DFT results

Within r²SCAN, a 2D sheet of Br2TiZr is found to have a N(E) within ~0.2 eV of EF of 0.563 states/eV per atom.

Within HSE, As2MgMn2 (space group P-3m1) is found to have an enthalpy of formation of -0.6 eV atom⁻¹.

When TiS2 (hexagonal, P-3m1) is measured, the formation enthalpy is -407.1 kJ/mol, or -1.406 eV/atom (298 K). Within r2SCAN+rVV10, titanium disulphide (space group R-3m) is found to have an enthalpy of formation of -1.5 eV atom⁻¹.

In the lab, LaB6 (Pm-3m) shows a volume of 10.26 Å³/atom (diffraction). Within PET-MAD-S 1.6 (machine-learned potential), lanthanum hexaboride (space group Pm-3m) is found to have a V/N of 10 Å^3/atom.

calcium bromide chloride (space group P2_12_12) ((2,2) superlattice) was studied in PBE0@PBE, where its theoretical Eg equals 7.0 eV.

A 2D sheet of SnTe4Zr (space group P2/m) (N = 2 layers) was studied in PBE+D3(BJ), where its cleavage energy Ecl equals 0.5 J/m2.

Within rev-vdW-DF2, a 2D sheet of anhydrous lithium hydroxide (space group P4/nmm) (1 ML) is found to have a cleavage energy Ecl of 0.2 J/m2.

Within r2SCAN+rVV10, Cl6Hg4Ta (space group C2/m) is found to have a minimum plasma frequency over polarization directions of 0.30 eV, a flat-surface solar absorptance of 58 %, a localised surface plasmon Q factor (−ε1/ε2) for 633 nm light of 0.00, a reflectance (633 nm) of 46 %, a visible light transmittance of a film 10 nm thick of 72 % and a reflectivity difference ΔR between polarisations at λ = 633 nm of 69 points.

When FeN (F-43m) is measured, the volume is 9.99 Å³/atom (diffraction). FeN (space group P63mc) was studied in r²SCAN, where its V/N equals 11 Å^3/atom.

Within PET-MAD-S 1.6 (machine-learned potential), CN2VZr2 (space group P3m1) is found to have a GH of 148.5 GPa, an isotropic Young's modulus in the Voigt–Reuss–Hill (VRH) scheme of 366.7 GPa, an elastic tensor component C11 of 417.6 GPa, an elastic tensor component C12 of 136.0 GPa, an elastic tensor component C13 of 141.8 GPa and an elastic tensor component C33 of 401.1 GPa.

Cl6NbRb (space group R-3) was studied in HSE, where its theoretical Eg equals 3.3 eV.

Experiment gives BaCl2 (Pnma) a bulk modulus of 47.2 GPa. Within rSCAN, cubic barium dichloride is found to have a bulk modulus of 33 GPa.

Experiment gives B4Mn3 (Immm) a volume of 8.24 Å³/atom (diffraction). B4Mn3 (space group Immm) was studied in GGA-PBE, where its V/N equals 8 Å^3/atom.

Within spin-polarised G₀W₀@r2SCAN (with PBE+U's spin-orbit coupling added), manganese(IV) oxide (space group I4/m) (start: r²SCAN) is found to have a r2SCAN+G0W0 band gap with SOC of 2.17 eV, a splitting between majority- and minority-spin CBMs in r²SCAN-based G0W0 with spin-orbit interaction of 0.00 eV and an energy of the lowest unoccupied d level above the conduction band minimum (G0W0 on r2SCAN, with SOC) of 0.00 eV.

Pd4Se (space group P-421c) was studied in r²SCAN, where its hyperbolic bandwidth equals 0.00 eV, its C*ab equals 4, its color coordinate L* equals 75, its a* (CIE 1976 L*a*b*) equals 4, its yellowness (b*) equals 3 and its minimum plasma frequency over polarization directions equals 2.31 eV.

HfIr (space group Cmcm) was studied in GGA-PBE, where its density equals 17.01 g cm⁻³, its decomposition energy (negative if stable) equals 48 meV atom⁻¹, its cohesive energy equals 7.77 eV atom⁻¹ and its total DOS at the Fermi energy equals 0.55 per eV per atom.

C2CsO6Sc (space group R-3m) was studied in r²SCAN, where its density equals 3.40 g cm⁻³ and its cohesive energy equals 5.96 eV atom⁻¹.

As measured, CdS (P63mc) has a static permittivity of 9.4. Within GGA-PBE, wurtzite CdS (space group P63mc) (remark: doubtful) is found to have a low-frequency dielectric constant of 10.

HfPdS2Se2 (space group P-3m1) (temperature: 300) was studied in r2SCAN+rVV10, where its highest directional κL at room temperature (r2SCAN+vdW) equals 29.3 W/m·K, its r2SCAN+rVV10 anisotropy ratio (max/min) of the lattice thermal conductivity at room temperature equals 20.1, its isotopically pure average lattice thermal conductivity at room temperature (r2SCAN, BTE) equals 21.14 W/m·K, its average frequency-normalised phonon broadening at room temperature from r2SCAN including dispersion interactions equals 1.2 %, its fractional four-phonon contribution to the inverse lifetime of heat-carrying phonons at room temperature from Boltzmann transport theory at the r2SCAN level equals 7 % and its κ-weighted median phonon MFP (r2SCAN, BTE, 300 K) equals 80.5 nm.

B11 CuTi (at 4.5 GPa) was studied in GGA-PBEsol, where its ΔV/V0 equals -2.838 %.

Na2CuP (space group Cmcm) was studied in GGA-PBE, where its density equals 2.92 g cm⁻³, its decomposition energy (negative if stable) equals -42 meV atom⁻¹ and its cohesive energy equals 2.68 eV atom⁻¹.

Within GGA-PBE, MnO3Zn (space group R3c) is found to have a maximum on-site magnetic moment of 2.32 μ_B, a magnetization of 0.00 T and a FM stabilisation energy against the most favourable competing order of -17 meV per magnetic atom.

In the lab, SiC (β (cubic), F-43m) at ambient pressure shows a bulk modulus of 224 GPa. Within GGA-PBEsol, 3C-carborundum (at 4 GPa) is found to have a bulk modulus of 237 GPa.

Within r²SCAN, AlNpRu2 (space group Fm-3m) is found to have a bulk modulus of 183 GPa.